Simulation summary

At the r2SCAN+rVV10 level, Li$_3$N$_6$Cl (space group C2/m) shows a B$_0$ of 38 GPa. At the DFT (r2SCAN) level, Nb2C (space group Pnma) shows a B$_0$ of 238 GPa. Experiment gives CaS (Fm-3m) at ambient pressure a bulk modulus of 64 GPa. According to DFT (PBEsol), rock-salt calcium monosulfide (2 GPa) has a B$_0$ of 70 GPa. According to PET-OMat-S (machine-learned potential), Pd$_6$SiGe$_2$ (space group P$\bar{6}$) has a B$_0$ of 150 GPa. According to DFT (r2SCAN), MoTi$_3$Si$_8$ (space group C222) has a B$_0$ of 164 GPa. In the lab, Be (P63/mmc) shows a bulk modulus of 110 GPa (hcp, 298 K, annealed). According to DFT (PBE), beryllium (space group P6$_3$/mmc) has a B$_0$ of 125 GPa. According to DFT (r2SCAN), Y2CI (space group P63/mmc) has a B$_0$ of 72 GPa. According to DFT (PBE), IrGe (space group Pnma) has a B$_0$ of 168 GPa. At the SevenNet-0 (machine-learned potential) level, Mo$_2$TiCN$_2$ (space group P$\bar{6}$m2) shows a B$_0$ of 309 GPa. At the DFT (PBEsol) level, rock-salt tin monoarsenide shows a B$_0$ of 75 GPa. In the lab, HfC (Fm-3m) shows a bulk modulus of 241 GPa (298 K). According to DFT (PBEsol), rock-salt hafnium(IV) carbide (space group Fm$\bar{3}$m) has a B$_0$ of 254 GPa. Experiment gives Mo2C (Pbcn) a bulk modulus of 307 GPa (by high-pressure x-ray diffraction). According to DFT (r2SCAN), molybdenum hemicarbide (space group P$\bar{3}$m1) has a B$_0$ of 284 GPa. According to r2SCAN+rVV10, Th$_2$HgN$_2$S$_2$ (space group C2/m) has a B$_0$ of 83 GPa. As measured, ScVO4 (I41/amd) has a bulk modulus of 178 GPa (zircon, 300 K, high-pressure powder XRD). At the DFT (r2SCAN) level, zircon-type ScVO4 (space group I41/amd) shows a B$_0$ of 165 GPa. At the DFT (r2SCAN) level, WPt2Zn (space group P4/mmm) shows a B$_0$ of 236 GPa. At the DFT (PBEsol) level, fluorite-type lutetium dihydride (space group Fm$\bar{3}$m) shows a B$_0$ of 98 GPa.